First-principles data

sodium indium tin selenide (Na2In2SnSe6) (space group C2/m, #12) by r2SCAN+rVV10 → per-atom electron population of the occupied Se(4p) states 4.7, VBM-referenced center of mass of the occupied Se 4p partial DOS -1.82 eV
strontium gold arsenide (SrAu2As4) (space group Fddd, #70) by r2SCAN+rVV10 → cell volume per atom 24 Å³ per atom
paraelectric lithium tantalate by DFT-PBEsol → calculated E_g (direct) 3.328 eV; vs expt.: LiTaO3 (R3c): smallest direct gap 4.9 eV (298 K)
intermetallic TiMo6Al (space group Pm-3, #200), Ge(Al), substitution level 1/4 by BEEF-vdW → density of electronic states g(E) within roughly 0.4 eV on either side of the Fermi level 0.720 states/eV per atom
NaOsO3 (space group Pnma), at 300 K by DFT (r2SCAN) → frequency below which phonons contribute 50% of κ_L in 100 nm grains 99 1/cm, frequency below which phonons contribute 90% of κ_L in 100 nm grains 256 1/cm
ordered CoGe0.5Si0.5 (space group P21, #4) by DFT (r2SCAN) → resistivity × MFP, worst axis 102 ×10⁻¹⁶ Ω m²
C14H8Ag2N8 (space group P-1, #2), holes by HSE06 with spin–orbit coupling → thermopower S with 1e+18 carriers/cm³ at 300 K 716 μV/K, thermopower S with 1e+19 carriers/cm³ at 300 K 518 μV/K, thermopower S with 1e+20 carriers/cm³ at 300 K 320 μV/K, thermopower S with 1e+21 carriers/cm³ at 300 K 128 μV/K
AgInSeS (space group Cc, #9) by r2SCAN+rVV10 → average second-order on-site IFC of Ag atoms 49 N/m, average second-order on-site IFC of In atoms 148 N/m, average second-order on-site IFC of Se atoms 122 N/m, average second-order on-site IFC of S atoms 131 N/m
tantalum molybdenum silicide (Ta2MoSi2) (space group P4/mbm, #127) by hybrid DFT (HSE06) (remark: doubtful: it includes the strain energy of another functional's geometry) → E_f -0.6 eV atom⁻¹
(100) NaPTeO5 surface (space group P-1, #2), terminated by TeO2 over O by DFT (r2SCAN) → outward relaxation of surface Te atoms relative to the slab center -0.12 angstrom, outward relaxation of surface O atoms relative to the slab center -0.10 angstrom
Ba(NO3)Cl (space group Pnma), (001) surface, ending in Cl over Ba, from the bulk band edges by DFT (r2SCAN) → surface IP 7.1 eV
intermetallic Y2Tc3Ru (space group P63/mmc, #194) by DFT (r2SCAN) → volumetric mass density 8.75 g/cc, E_coh 5.79 eV atom⁻¹, density of states at the Fermi level 1.023 per eV per atom
cerium antimonide (space group Fm-3m, #225) by r2SCAN+rVV10 → magnetic moment per atom 0.0 μ_B/atom; vs expt.: saturation moment per atom 1 μB (field-aligned paramagnetic phase above the 1/3 plateau, single crystal, SQUID magnetometry)
La3GeSe2 (space group Immm, #71) by r2SCAN+rVV10 → stiffness coefficient c44 25.1 GPa, stiffness coefficient c55 72.4 GPa, stiffness coefficient c66 27.2 GPa
Ni3N (11-21)/BaBr2 (001) stack by r2SCAN+rVV10 (remark: this method failed a lab check: work of separation) → W_sep 0.755 J/m2
CsZn2(BO3)Cl2 (space group R32, #155) by DFT (r2SCAN) → modulus of the zinc nuclear quadrupole coupling e²Qq/h 3.35 MHz, highest Zn NQR frequency 1.01 MHz, electric field gradient (EFG) V_zz at boron nuclei 2.54 ×10²¹ V/m², electric field gradient asymmetry η at the boron nucleus 0.00, modulus of the boron nuclear quadrupole coupling e²Qq/h 2.50 MHz, highest B NQR frequency 1.25 MHz
CaS3O10 (space group P21/c, #14), N(O), Wyckoff 4e, x = 0.18, y = 0.65, z = 0.35 by r2SCAN with HSE06 band edges → number of unpaired electrons (q = +1) 0.00, number of unpaired electrons (q = 0) 1, number of unpaired electrons (q = -1) 0.00
V2B3 (010)/hexagonal MoTe2 (0001) stack by r2SCAN+rVV10 (remark: this method failed a lab check: work of separation) → W_sep 1.72 J/m2
FrNbOBr4 (space group C2) by hybrid DFT (HSE06) → calculated band gap 2.8 eV
ordered InAs0.25P0.75 (space group Pm-3m, #221) by OFR2 → cell volume per atom 21 Å³ per atom
TiSOCl6 (space group P-1, #2), -3% biaxial strain parallel to (001), zero out-of-plane strain by r2SCAN+D3(BJ) → hole effective mass m_h* harmonically averaged over directions 2.355 m_0, energy difference ΔE with respect to the unstrained lattice 4.903 meV atom⁻¹, average in-plane stress (tensile positive) -0.965 GPa
calcium europium vanadium oxide (Ca2EuV2O8) (space group R-3m, #166) by DFT (r2SCAN) → electron effective mass m* 2.10 m_0
Mg2Fe3In (space group R-3m) by DFT (r2SCAN) → density of electronic states g(E) within roughly 0.2 eV on either side of the Fermi level 0.614 states/eV per atom, spin polarization P close to the Fermi level -46.34 %, maximum site-projected spin moment 2.869 μB, M_orb for the most magnetic atomic species 0.055 μB
barium mercury uranium bromide (BaHgUBr6) (space group P-31c, #163) by r2SCAN+rVV10 → modulus of the bromine nuclear quadrupole coupling e²Qq/h 55.4 MHz, highest Br NQR frequency 29.3 MHz
C10H8Cl2N8Zn (space group Cc, #9) by r2SCAN+rVV10 → m_h* along b 7.5 m_0, m*_h (32° off [101]) 11 m_0, m*_h (15° off [10−1]) 22 m_0
Cs5Am2S4ICl8 (space group Immm, #71) by r2SCAN+rVV10 → electric field gradient (EFG) V_zz at sulfur nuclei 18.3 ×10²¹ V/m², electric field gradient asymmetry η at the sulfur nucleus 0.10, modulus of the sulfur nuclear quadrupole coupling e²Qq/h 30.7 MHz, highest S NQR frequency 15.4 MHz, electric field gradient (EFG) V_zz at iodine nuclei -2.31 ×10²¹ V/m², electric field gradient asymmetry η at the iodine nucleus 0.99
Mg3NF3 (space group Pm-3m, #221) by DFT (r2SCAN) → bulk modulus B 120 GPa
calcium tantalum oxide (Ca5Ta4O15) (space group P-3m1, #164) by hybrid DFT (HSE06) → calculated lowest direct bandgap 4.59 eV, calculated fundamental gap including spin–orbit effects 4.43 eV, calculated direct band gap with SOC 4.48 eV
Na3Fe(BO3)(PO4) (space group P21/m) by r2SCAN+U → E_f -2.3 eV atom⁻¹
TlFeS2 (space group C2/m) by DFT (r2SCAN) → m_h* along b 1.2 m_0, a-axis hole effective mass 1.6 m_0, m_h* (⊥ ab plane) 8.0 m_0
mercury scandium bromide (HgScBr3) (space group R-3, #148) by r2SCAN+rVV10 → E above hull 94 meV atom⁻¹, E_coh 3.35 eV atom⁻¹, volumetric mass density 4.67 g/cc, SOC-corrected formation energy -1.448 eV atom⁻¹
Ta/ZnS (110) interface by DFT (r2SCAN) → interface energy E_int 0.07 J/m2